1. ZnScVO4 in C2/m, monoclinic: r2SCAN+U volume per atom 11.2 Å³/atom
2. K3MnO3 in P21/c, monoclinic: r2SCAN+U volume per atom 18.1 Å³/atom; vs measured: volume = 18.13 Å³/atom (diffraction)
3. trigonal BaSi2 in P-3m1, trigonal, ε_biax = +1.5% in the (0001) plane: HSE06 volume per atom 25.9 Å³/atom; vs measured: unstrained BaSi2 (P-3m1): volume = 25.20 Å³/atom (diffraction)
4. Dy2Ti2O7 in P21, monoclinic: r²SCAN volume per atom 11.7 Å³/atom
5. Mg2CoZn2Cd in C2/m, monoclinic: PET-OMat-S (machine-learned potential) volume per atom 16.9 Å³/atom
6. ordered MoReS0.5Se3.5 in Cm, monoclinic, uniaxial [001] strain of +0.8%: rev-vdW-DF2 volume per atom 20.2 Å³/atom
7. ScZrSn2 in P2/c, monoclinic: r²SCAN volume per atom 23.4 Å³/atom
8. CaFe3Si2O8(OH) in Pnma, orthorhombic: r2SCAN+U volume per atom 10.5 Å³/atom; vs measured: CaFe3Si2O8(OH) (P21/c): volume = 10.42 Å³/atom (138 K, diffraction)